Computed values

Fe1 Rh1 Sc4 [C2/c] was studied in r2SCAN, where its maximum integrated spin magnetization within an atomic sphere equals 2.00 μ_B. Within r2SCAN, C1 Ho1 N2 O2 Tm1 [P3m1] is found to have an effective hole mass parallel to the ab plane of 2.6 m0 and a c-axis hole effective mass of 3.7 m0. N1 O1 Sc2 [R-3m] was studied in RPA@r2SCAN (remark: doubtful: it includes the strain energy of another functional's geometry), where its ΔEf equals -2.66 eV atom⁻¹. Within r2SCAN, a randomly mixed alloy of Sc0.5Mn0.5B2 [P6/mmm] is found to have a mean atomic volume of 9.1 Å³/atom. Ca4 Se3 Te1 [P2/c] was studied in r2SCAN+rVV10, where its effective mass of electrons at an angle of 5° to [101] equals 0.39 m0 and its electron effective mass perpendicular to that direction equals 0.40 m0. Within r2SCAN+rVV10, trigonal Ca(OH)2(0001) on a W(110) [Im-3m] substrate (remark: this method missed its lab check) is found to have a cross-plane DC dielectric constant of the film of 4.32. Co1 Cs1 O3 Yb1 [Cmcm] was studied in HSE06, where its computed band gap Eg equals 3.52 eV. Mg6 S1 Se5 [C2/m] was studied in r2SCAN, where its vibrational Helmholtz energy A_vib at 50 K equals 32 meV atom⁻¹, its vibrational Helmholtz energy A_vib at 100 K equals 29 meV atom⁻¹, its vibrational Helmholtz energy A_vib at 200 K equals 12 meV atom⁻¹, its vibrational Helmholtz energy A_vib at 298 K equals -16 meV atom⁻¹, its vibrational Helmholtz energy A_vib at 600 K equals -144 meV atom⁻¹ and its vibrational Helmholtz energy A_vib at 1000 K equals -373 meV atom⁻¹. Within r2SCAN+rVV10, P63/mmc Ru(10-11) on P21/c ZrO2(110) is found to have a closest atomic contact across the interface of 2.03 Å and an interface dipole (ID) of 1.43 eV. Mg2 Nb3 W5 [R-3m] was studied in r2SCAN, where its ΔEf equals 0.00 eV atom⁻¹. Within r2SCAN, In2 La1 Sr1 [Pmmm] is found to have an average QTAIM atomic volume of Sr of 22.0 Å^3, an average QTAIM atomic volume of La of 26.4 Å^3 and an average QTAIM atomic volume of In of 39.7 Å^3. Within HSE06, Se on In's site in In2Te2Se [Cc] (site 4a at 0.05 0.26 0.51) is found to have a (+/2+) defect level above the top of the valence band of 0.17 eV, a (+/2+) defect level below the bottom of the conduction band of 1.52 eV, a (0/+) defect level above the top of the valence band of 0.45 eV, a (0/+) defect level below the bottom of the conduction band of 1.24 eV, a (−/0) defect level above the top of the valence band of 0.66 eV and a (−/0) defect level below the bottom of the conduction band of 1.03 eV. Ba1 Hf2 O5 [C2/m] was studied in r2SCAN, where its E_above_hull equals 93 meV atom⁻¹, its atomization energy per atom equals 7.24 eV atom⁻¹, its calculated density equals 7.99 g/cm3 and its formation energy per atom including spin-orbit coupling equals -3.614 eV atom⁻¹. Co2 Mo1 Ti3 [P4/mmm] was studied in r2SCAN, where its average QTAIM atomic volume of Ti equals 10.1 Å^3, its average QTAIM atomic volume of Mo equals 20.0 Å^3 and its average QTAIM atomic volume of Co equals 17.2 Å^3. Within r2SCAN+rVV10, Mg1 Te8 Y6 [Fm-3m] is found to have a computed band gap Eg of 0.00 eV. Holes in Be1 Hg1 Te2 [I-42d] was studied in r2SCAN + spin-orbit coupling, where its maximum S²σ/τ at 300 K equals 5.5 ×10¹⁰ W/(m K² s), its maximum S²σ/τ at 600 K equals 16 ×10¹⁰ W/(m K² s) and its maximum S²σ/τ at 900 K equals 31 ×10¹⁰ W/(m K² s). Dy1 In1 Pt1 [P-62m] was studied in r2SCAN, where its intensity reflection coefficient at 450 nm equals 50 %, its intensity reflection coefficient at 550 nm equals 50 %, its intensity reflection coefficient at 633 nm equals 49 % and its intensity reflection coefficient at 650 nm equals 48 %. CsKPbF6 [P312] was studied in r2SCAN, where its electron DOS mass mde equals 1.4 m0, its effective density of states in the conduction band at 300 K equals 4.3e+19 cm^-3, its energy separation to the next conduction band equals 4.07 eV, its hole effective mass mp* equals 13 m0, its mdh* equals 17 m0 and its effective DOS Nv (T = 300 K) equals 1.8e+21 cm^-3. Experiment gives AuSn4 (Aea2) a volume of 24.84 Å³/atom (diffraction). Within BEEF-vdW, η-AuSn4 [Ccce] is found to have a mean atomic volume of 27.3 Å³/atom. N1 P1 Ti2 [R3m] (lattice parameters set to Ti2NAs values) was studied in r2SCAN+SOC, where its D(E) averaged from about 0.2 eV below to about 0.2 eV above EF equals 0.150 states/eV per atom. Within r2SCAN+rVV10, Mg6PtAg [I4/mmm] is found to have a computed band gap Eg of 0.00 eV. Ag2 Nb3 S6 Te1 [Amm2] was studied in PBEsol+DMFT at 600 K with a fixed double counting, paramagnetic, where its charge gap of the paramagnetic DMFT solution equals 0.0 eV, its DMFT mass enhancement 1/Z equals 1.10, its DMFT Sommerfeld coefficient per mole of formula units equals 10.7 mJ/(mol K²), its instantaneous local moment from dynamical mean-field theory equals 1.677 μ_B and its long-time local moment from DMFT equals 0.13 μ_B. Within r2SCAN with HSE06 band edges, the C_Si defect in sinoite (Si2ON2) is found to have a ZPL energy for hole capture by the -2 charge state of 5.11 eV, a Franck-Condon shift dFC for capture of a hole by a center of charge -2 of 2.08 eV, a mean phonon energy Eph for capture of a hole by the -2 charge state of 84 meV, a Huang–Rhys factor S (lower bound, hole capture, q = -2) of 24.8, a classical NMP hole-capture barrier (initial charge state -2) of 1.11 eV and a PL peak position for radiative hole capture by the -2 charge state of 3.03 eV. Within HSE06, B2 Co5 Ga1 [Immm] (remark: doubtful: it relaxed to a cell whose proportions differ from the given one's by over 8%) is found to have a mean atomic volume of 10.4 Å³/atom.